r2SCAN+rVV10 gives the (110) facet of thorium arsenide ThAs (#225) (terminated by ThAs over ThAs) a work function of 3.0 eV.

evGW0@r2SCAN predicts that Na₂Ga₂O₂SSe (#6) ((001) biaxial strain, ε = +2%) has a calculated lowest direct band-gap energy E_dir of 4.567 eV.

r2SCAN meta-GGA predicts that intermetallic Cu₆Zn₂Al (#12) has a Cu 3d projected DOS at the Fermi level (states/eV per Cu atom) of 0.085, a Zn 3d projected DOS at the Fermi level (states/eV per Zn atom) of 0.009 and an Al 3p projected DOS at the Fermi level (states/eV per Al atom) of 0.43.

GGA-PBEsol predicts that LiBa4Ga5Se12 (P-421c) has a ΔHf of -1.2 eV/atom.

DD-RSH-CAM gives F on Te's site in wurtzite MgTe (P63mc) a transition level ε(+/−) measured from the VBM of 2.96 eV and a transition level ε(+/−) measured down from the CBM of 1.12 eV.

r2SCAN meta-GGA gives the lanthanum iridium palladium germanide LaIrPdGe₂ (#129) a Fermi-level density of states g(EF) in the presence of SOC of 0.54 per eV per atom.

r2SCAN meta-GGA predicts that intermetallic Zr₆GaSn (#200) has a net spin magnetisation including spin-orbit coupling of 1.07 μB per formula unit.

r2SCAN meta-GGA gives CaZrO3 (Cmcm) a ΔHf of -3.5 eV/atom. Measurements on CaZrO3 (Pnma) find a formation enthalpy of -3.662 eV/atom (298 K, Kubaschewski's thermochemical tables).

r2SCAN meta-GGA gives the indium niobium oxide InNb₃O₉ (#4) an avg. Bader vol. (In) of 11.9 Å^3, an avg. Bader vol. (Nb) of 9.1 Å^3 and an avg. Bader vol. (O) of 13.2 Å^3.

HISS gives intermetallic TiRhAu (#15) a lowest zone-center optical phonon frequency (negative if imaginary) of 63.30 cm^-1.

r2SCAN meta-GGA gives intermetallic NbNi₁₅Sn₄ (#123) a Drude plasma energy ħΩ_p of 1.88 eV, a √⟨v_F²⟩ of 3.04 ×10⁵ m/s, a ρ·λ of 43.7 ×10⁻¹⁶ Ω m², a lowest plasma frequency ωp of 1.37 eV, a maximum plasma frequency of 2.09 eV and a resistivity × MFP along the best axis of 34.5 ×10⁻¹⁶ Ω m².

r2SCAN+U predicts that Ra₂VSi₂O₈ (#100) has a cell volume per atom of 15 A^3/atom.

HSE06 hybrid DFT predicts that the hafnium vanadium fluoride HfV₂F₈ (#12) has a calculated bandgap of 3.7 eV.

r2SCAN+rVV10 predicts that C₁₂H₈Br₂MnN₄ (#58) has an n-type DOS effective mass of 5.7 mₑ, a NC (300 K) of 3.4e+20 cm^-3, a spacing of the two lowest conduction bands in the spin channel of the CBM of 0.00 eV, a mh of 3.2 mₑ, a valence band DOS mass of 6.5 mₑ and an effective valence band density of states (300 K) of 4.1e+20 cm^-3.

r2SCAN meta-GGA predicts that intermetallic Ni₂ZrGa (#194) has a bare conduction-electron plasma energy Ep of 4.48 eV, a minimum Drude plasma frequency over polarization directions of 3.65 eV, a lowest plasmon frequency of 14.96 eV, an opaque-surface solar absorptance α_sol of 48 %, a T_vis of a 10 nm film of 27 % and a hyperbolic bandwidth of 0.00 eV.

r2SCAN meta-GGA predicts that the lithium aluminum selenide LiAlSe₂ (#33) has a low-frequency dielectric constant of 7.